Calculated properties

At the r²SCAN+U level, Na4MgFe3(PO4)4 (P-1, triclinic) (remark: the magnetic order is undecided) shows a net spin moment of 0.14 μB per atom.

According to r²SCAN+U, NaV(HPO4)2 (C2/c, monoclinic) has an elastic stiffness constant C11 of 64.7 GPa, an elastic stiffness constant C12 of 87.8 GPa, an elastic stiffness constant C13 of 28.7 GPa, an elastic stiffness constant C22 of 173 GPa, an elastic stiffness constant C23 of 48.0 GPa and an elastic stiffness constant C33 of 181 GPa.

In experiments on Sn2P2Se6 (P21/c), the volume is 25.23 Å³/atom (diffraction). According to rVV10, tin hexaselenohypodiphosphate (Sn2P2Se6) (P21/c, monoclinic) has a volume per atom of 26.7 Å³/atom.

According to r²SCAN+rVV10 with HSE06 band edges, Sn on the Se site in alpha-tin(II) selenide (remark: further charges may be stable) has a (0/+4) transition level above the valence band of 0.25 eV, a (0/+4) transition level below the conduction band of 0.80 eV, a (-1/0) acceptor level above the valence band of 0.65 eV, a (-1/0) acceptor level below the conduction band of 0.39 eV, a (-2/-1) double acceptor level above the valence band of 0.78 eV and a (-2/-1) double acceptor level below the conduction band of 0.26 eV.